{"compound": "L1₁-ordered CuPt", "system": "+1.5% biaxial strain in the (11-20) plane", "method": "PET-OMAD-S (machine-learned potential)", "remark": "without LO-TO splitting", "top optical phonon [cm⁻¹]": 222}
{"compound": "GeSSe (Se fraction 0.625)", "space_group": "Pnma", "system": "chemically disordered alloy", "method": "r²SCAN+rVV10", "mixing energy [meV/atom]": 4.1, "interaction parameter [eV per shared site]": 0.035, "density [g/cm³]": 4.89, "volume above Vegard's law [%]": 0.5}
{"compound": "CaMg14Zr", "space_group": "P-6m2", "method": "LDA", "density of states within about 0.4 eV of the Fermi level [states/eV per atom]": 0.551}
{"compound": "R-3m Sr2NI(10-11) on P3121 Se(10-10)", "method": "r²SCAN+rVV10", "work of separation [J/m²]": 0.52, "shortest distance across [Å]": 1.79, "interface dipole [eV]": -0.31}
{"compound": "orthorhombic N2H8CrF5", "space_group": "Pnma", "method": "r²SCAN+U+rVV10", "net moment [μB per atom]": 0.19}
{"compound": "tetragonal CaCs2Cl4", "space_group": "I4/mmm", "method": "a hybrid's calculation of manganese's light (HSE06 ΔSCF on r²SCAN+U's structure, scaled to measurement)", "energy of Mn²⁺'s emission [eV]": 2.13}
{"compound": "hexagonal GaTi2Zr2C3", "space_group": "P6_3/mmc", "method": "r²SCAN", "nearest neighbours (Ti–C) [Å]": 2.12, "nearest neighbours (Zr–C) [Å]": 2.29, "nearest neighbours (Ti–Ga) [Å]": 2.84}
{"compound": "tetragonal Rh3Y2Ca", "space_group": "P4/mmm", "method": "r²SCAN", "absorption of a small sphere in water (400 to 700 nm) [μm²/μm³]": 27, "absorption of a small sphere in water (700 to 1350 nm) [μm²/μm³]": 5.9}
{"compound": "hexagonal InCuCa(10-10) slab", "space_group": "P-62m", "system": "19.1 Å film", "method": "r²SCAN+SOC", "work function [eV]": 2.84}
{"compound": "monoclinic Ga11Ag3", "space_group": "Cm", "method": "r²SCAN", "nearest neighbours (Ga–Ga) [Å]": 2.53, "nearest neighbours (Ag–Ga) [Å]": 2.60}
{"compound": "triclinic C10H12Br10S8(001) slab", "space_group": "P-1", "system": "outermost layer H, subsurface H and C, from the bulk band edges", "method": "HSE06", "surface ionization energy [eV]": 5.51}
{"compound": "TlBeGaBr4", "space_group": "P21/m", "method": "HSE06", "calculated least direct gap [eV]": 3.80, "calculated band gap with spin-orbit coupling [eV]": 3.53, "calculated least direct gap with spin-orbit coupling [eV]": 3.65}